| crystal | space group | experimental value | functional | remark | K0 [GPa] |
|---|---|---|---|---|---|
| pyrochlore Yb2Ti2O7 | - | bulk modulus 219 GPa (high-pressure X-ray diffraction) | DFT (LDA) | - | 205 |
| Sr3Zn3In2 | Cmcm | - | DFT-r2SCAN | - | 37 |
| Nb2Se5 | C2/c | - | MACE-MPA-0 (machine-learned potential) | - | 18 |
| Mn4Hg2SeTe5 | Cm | - | MACE-MPA-0 (machine-learned potential) | - | 40 |
| TlTbP2Se6 | P21 | - | r²SCAN+rVV10 | - | 30 |
| FeF3 | Pmmn | FeF3 (R-3c): bulk modulus 12 GPa (powder, high-pressure energy-dispersive X-ray diffraction) | r²SCAN+U | - | 53 |
| Ca6CoN5 | P63/mcm | - | DFT-r2SCAN | - | 83 |
| BaGaTeO6 | P-31c | - | DFT-r2SCAN | - | 90 |
| BaPd2Sn | Pnma | - | DFT-r2SCAN | - | 69 |
| ZrPt5Cu2 | I4/mmm | - | DFT-r2SCAN | - | 224 |
| YMoB4 | Pbam | - | DFT-r2SCAN | - | 221 |
| Sc2TeSe | R-3m | - | DFT-r2SCAN | - | 76 |
| LaMgNiGe2 | P4/nmm | - | DFT-r2SCAN | - | 86 |
| Ta3WIr4 | Pmmm | - | DFT-r2SCAN | - | 308 |
| MnFe2PdPt2 | P4mm | - | MACE-MPA-0 (machine-learned potential) | not the ground state | 180 |
| B2 LiPd | - | - | DFT-r2SCAN | - | 82 |
| WC-type CrC | - | - | DFT-r2SCAN | - | 362 |
| Sr2PdAl3 | P-6m2 | - | DFT-HSE06 | - | 43 |
| Sr2Ag12Zn5 | R-3m | - | DFT-r2SCAN | - | 79 |
| SrSnV2O8 | P-3m1 | - | DFT-r2SCAN | - | 79 |
| Ga15Sn8TaO32 | P1 | - | DFT-r2SCAN | - | 53 |
| NbSiTe | P4/nmm | - | DFT-r2SCAN | - | 44 |
| Sc2Mn12Si7 | P-6 | - | DFT-r2SCAN | - | 88 |
| ThOs2P2 | P4/nmm | - | DFT-r2SCAN | - | 223 |